DFT results

Calculations on Hf5NbAu2 (P-4m2) with PBEsol yield a bulk modulus of 150 GPa.

With r²SCAN, we obtain for La4O5Te (I-4m2, #119) a bulk modulus of 84 GPa.

With r²SCAN, we obtain for MnRuAs (P-62m) a bulk modulus of 172 GPa.

With r²SCAN, we obtain for Sc4HfNi5 (P4/mmm, #123) a bulk modulus of 123 GPa.

With r²SCAN+rVV10, we obtain for La4GeSb2 (I-42d) a bulk modulus of 50 GPa.

With r²SCAN+U, we obtain for Ca2BiMnO6 (Cmc21, #36) a bulk modulus of 72 GPa.

With PET-OMat-S (machine-learned potential), we obtain for La4Pt3Zn (Pmm2, #25) a bulk modulus of 69 GPa.

With r²SCAN+rVV10, we obtain for BaMg2Bi2 (I4/mmm) a bulk modulus of 36 GPa.

Calculations on Y3Ag2Al7 (R-3m, #166) with PBEsol yield a bulk modulus of 92 GPa.

Calculations on Ba3Ga2O5F2 (I4/mmm) with r²SCAN yield a bulk modulus of 104 GPa.

With r²SCAN, we obtain for La2AlRuO6 (P21/c, #14) a bulk modulus of 192 GPa.

Calculations on ordered CaCuP0.5As0.5 (P-6m2, #187) with PET-MAD-S 1.6 (machine-learned potential) yield a bulk modulus of 69 GPa.

Calculations on Ti6NiSn2 (P-62m, #189) with r²SCAN yield a bulk modulus of 117 GPa.

With r²SCAN, we obtain for IrGa5 (I4/mcm, #140) a bulk modulus of 105 GPa.

With PBEsol, we obtain for La2Sc3 (R-3m) a bulk modulus of 42 GPa.

With r²SCAN, we obtain for AuSbO4 (C2/c, #15) a bulk modulus of 40 GPa.

Calculations on Er3Pt2Ga9 (Immm, #71) with r²SCAN yield a bulk modulus of 102 GPa.

With r²SCAN, we obtain for La4Mg3Co2 (P2/m, #10) a bulk modulus of 36 GPa.

With r²SCAN+U, we obtain for Cu5O2(AsO4)2 (P-1) a bulk modulus of 68 GPa.

With PET-OMAD-S (machine-learned potential), we obtain for V2Ru3Zn (P4/mmm, #123) a bulk modulus of 230 GPa.

Calculations on KMnF4·H2O (C2/c, #15) with r²SCAN+U yield a bulk modulus of 27 GPa.

Calculations on Nb2Fe3Sn (P63/mmc, #194) with r²SCAN yield a bulk modulus of 157 GPa.

With HSE06+D3(BJ), we obtain for GaAlS3 (Cmc21, #36) a bulk modulus of 53 GPa.

Calculations on strontium zirconate (R-3m, #166) with r²SCAN yield a bulk modulus of 28 GPa. As measured, SrZrO3 (Pnma) has a bulk modulus of 157 GPa (powder, quoted from McKnight et al. and Knight and Bull).

With r²SCAN, we obtain for TaPt5Al (P4/mmm, #123) a bulk modulus of 230 GPa.

With r²SCAN, we obtain for Ca2YIn3 (P4/mmm) a bulk modulus of 44 GPa.

Calculations on BiRuSe (P21/c, #14) with r²SCAN+rVV10 yield a bulk modulus of 123 GPa.

Calculations on rhombohedral nickel carbide with r²SCAN yield a bulk modulus of 216 GPa.

Calculations on LaRhPt4 (Cmmm, #65) with r²SCAN yield a bulk modulus of 194 GPa.

With PBEsol, we obtain for MgMn2F6 (R-3, #148) a bulk modulus of 17 GPa.

With MACE-MPA-0 (machine-learned potential), we obtain for TaPt6Ga (Amm2, #38) a bulk modulus of 243 GPa.

Calculations on CrMnAs (P4/nmm, #129) with r²SCAN yield a bulk modulus of 73 GPa.